1. Al3CuAs2Se2 (space group P-4m2): SevenNet-0 (machine-learned potential) mean atomic volume 23 Å³ per atom
2. cubic SrF2 (space group Fm-3m): PBEsol mean atomic volume 16 Å³ per atom [expt.: volume 15.54 Å³/atom (diffraction)]
3. Ge4C (space group R3m), +1% biaxial strain in the (0001) plane: r2SCAN+SOC mean atomic volume 19 Å³ per atom
4. NpBaF6 (space group Fm-3m): r2SCAN mean atomic volume 27 Å³ per atom
5. Mn2Al5Cd7 (space group C2): r2SCAN mean atomic volume 19 Å³ per atom
6. Ti2Ni4ZnAl (space group P-3m1), -3.6% uniaxial strain along [1-100]: HSE06 mean atomic volume 13 Å³ per atom
7. Al5Mg3 (space group P-3m1), no spin: r2SCAN mean atomic volume 18 Å³ per atom
8. SnLa4Se3 (space group I4/mmm), -0.8% uniaxial strain along [100]: HISS mean atomic volume 30 Å³ per atom
9. VTi2Ge (space group P4/mmm): r2SCAN mean atomic volume 16 Å³ per atom
10. Li5YF8 (space group I-4m2): r2SCAN+SOC mean atomic volume 10 Å³ per atom
11. TaHfB4 (space group P6/mmm): r2SCAN mean atomic volume 9 Å³ per atom
12. Zn4ScHf (space group P6_3mc): HSE06 mean atomic volume 17 Å³ per atom
13. ScTl5S4 (space group C2/m): r2SCAN+rVV10 mean atomic volume 27 Å³ per atom
14. SrMgNiH4 (space group P213): r2SCAN mean atomic volume 12 Å³ per atom [expt.: volume 11.71 Å³/atom (diffraction)]
15. V3C (space group Cmcm): PBEsol mean atomic volume 11 Å³ per atom
16. PuPmRb2O6 (space group Fm-3m): r2SCAN mean atomic volume 16 Å³ per atom
17. Ce3Li4Ge4 (space group Immm): r2SCAN mean atomic volume 20 Å³ per atom [expt.: volume 20.66 Å³/atom (200 K, diffraction)]
18. CClSb (space group I4mm): HSE06+D3 mean atomic volume 42 Å³ per atom
19. SnScBaF (space group P4/nmm): LDA mean atomic volume 26 Å³ per atom
20. Cr2Si (space group Pnma): r2SCAN mean atomic volume 13 Å³ per atom
21. LaRbS2 (space group R-3m): PBEsol mean atomic volume 30 Å³ per atom [expt.: volume 30.54 Å³/atom (293 K, diffraction)]
22. AgV (space group P4/nmm), at 16 GPa: revTPSS mean atomic volume 14 Å³ per atom
23. WLaN2 (space group P4/mmm): r2SCAN mean atomic volume 14 Å³ per atom
24. CsBaSbBr6 (space group P312): PET-OMAD-S (machine-learned potential) mean atomic volume 45 Å³ per atom
25. PtCo2W (space group P4/mmm): r2SCAN-L mean atomic volume 13 Å³ per atom
26. Pt5IrNb2 (space group I4/mmm): MACE-MPA-0 (machine-learned potential) mean atomic volume 16 Å³ per atom
27. Ga2Ti6C (space group P4/mmm): r2SCAN mean atomic volume 15 Å³ per atom
28. BiAg5Ba2Se3S3 (space group Cm): BEEF-vdW mean atomic volume 26 Å³ per atom